La2IrPt3As4 in P-4m2 by r²SCAN -> maximum ρλ over the transport axes 51.9 ×10⁻¹⁶ Ω m², spin polarization of the current 23 %
In4(P2S6)3 in P21/c by revTPSS (remark: it relaxed far from the starting structure) -> theoretical energy gap 1.86 eV
Sc₅NbN₆ in C2/m by r²SCAN -> theoretical energy gap 0.00 eV
ScAgAu₂ in Pmmn by r²SCAN -> CIE L* 79, CIELAB red-green coordinate a* 0.00, b* value 15, colour coordinate C* (CIELAB) 15
ullmannite-type BiIrSe, As(Se) by r2SCAN with HSE06 band edges -> (−/0) charge transition level above the VBM 0.01 eV, (−/0) charge transition level below the CBM 1.17 eV
RbZnI₃ in Cmc2₁ by HSE -> mass per unit volume 3.672 g/cm³, mean nearest-neighbour (NN) spacing 2.837 angstrom, length of lattice vector a 8.398 angstrom, lattice constant b 16.60 angstrom, lattice parameter c 6.897 angstrom, mean bond length at the Rb site for 11-fold coordination 4.286 angstrom
Ba₅Ga₅Sb in P6̄m2 by r²SCAN -> CIE L* 75, CIELAB red-green coordinate a* 2, b* value 0.00, colour coordinate C* (CIELAB) 2
La₂SiO₅(1̄01) (X1 oxyorthosilicate structure)–Mg(0001) interface by r2SCAN+rVV10 (remark: this method failed its lab check) -> separation work 0.77 J/m², metal–substrate work of adhesion W_a (not exceeding 2σ_metal) 0.77 J/m², contact angle 80 degrees
CoW(PO₄)₂ in P2₁/m by r2SCAN+U shifted to the HSE06 gap -> principal index of refraction at λ = 589 nm with vibration direction 38° from c 1.88, refractive index at 589 nm in a direction 40° from the a axis 1.90, refractive index along the b axis at 589 nm 1.98
Ru2RhAl3 in Cmmm by r²SCAN -> electronic DOS at the Fermi energy 0.61 per eV per atom
CeSe₂S in P2₁/m by HSE -> theoretical band gap energy E_g of the free-standing monolayer 1.49 eV
Sc₄RhPd₃ in P4/mmm by r²SCAN -> length of lattice vector a 3.245 angstrom, lattice parameter c 13.32 angstrom, mass per unit volume 7.126 g/cm³, mean nearest-neighbour (NN) spacing 2.829 angstrom
θ-alumina in C2/m, +1% biaxial strain in the (001) plane by rigid-ion Morse (force field) -> volume per atom 9.0 Å3/atom [experimental value: unstrained Al2O3 (C2/m): volume = 9.37 Å³/atom (diffraction)]
FeNbF₆ in P1̄ by r2SCAN+U shifted to the HSE06 gap -> theoretical excess of the optical onset over the energy gap 0.15 eV, photon energy at which the direct absorption coefficient reaches 10 μm⁻¹ 3.69 eV, direct-transition absorption coefficient α(589 nm) 0.00 per μm, maximum theoretical PV efficiency for a 0.5-micrometer-thick absorber (direct absorption only) 6.3 %
ThB2C in R-3m by r²SCAN -> ratio of absorption cross-section to particle volume for a small sphere suspended in water at wavelengths of 400 to 700 nm 14 μm²/μm³, ratio of absorption cross-section to particle volume for a small sphere suspended in water at wavelengths of 700 to 1350 nm 5.7 μm²/μm³
SiSe₂(110) grown on Cu₃TaSe₄(100) by r2SCAN+rVV10 -> shortest film–substrate distance 2.33 angstrom
BiIn₂SnSe₄ in P2/m by r2SCAN+rVV10 -> bandgap calculated with spin–orbit coupling (SOC) 0.00 eV
Ba3Ce2UP6 in C2/m by r2SCAN+rVV10 -> modulus of the Ce atomic spin moment with SO coupling 0.59 μB, modulus of the U atomic spin moment with SO coupling 1.34 μB
I4/mcm W5Si3(110) on P-4m2 AlInAs2(100) [zincblende (110)] by r2SCAN+rVV10 -> shortest film–substrate distance 2.39 angstrom, interfacial dipole 0.29 eV
K₃Pb₂US₆ in C2/m by r2SCAN+rVV10 -> ⟨q_Bader⟩(K) 0.81 e, ⟨q_Bader⟩(Pb) 1.07 e, ⟨q_Bader⟩(U) 2.18 e, ⟨q_Bader⟩(S) -1.12 e
MgHf₅Zn₆ in Immm by r²SCAN -> avg. Im ε_inter for λ from 800 to 2500 nm 33
K₂CaRhO₄ in P2/m by r²SCAN -> maximum ρλ over the transport axes 175 ×10⁻¹⁶ Ω m², spin polarization of the current -100 %
MnPd2PtO6 in Cmmm, +0.75% biaxial strain in the (001) plane by LDA+U -> electronic DOS in a window of about ±0.2 eV centered on the Fermi energy 0.414 states/eV per atom, spin polarisation in the vicinity of the Fermi level -14.22 %, maximum site-projected spin moment 4.431 μB
(210) CaSc₃Rh₈Ga₄ surface in Pm3̄m by r²SCAN -> surface formation energy 1.76 J/m²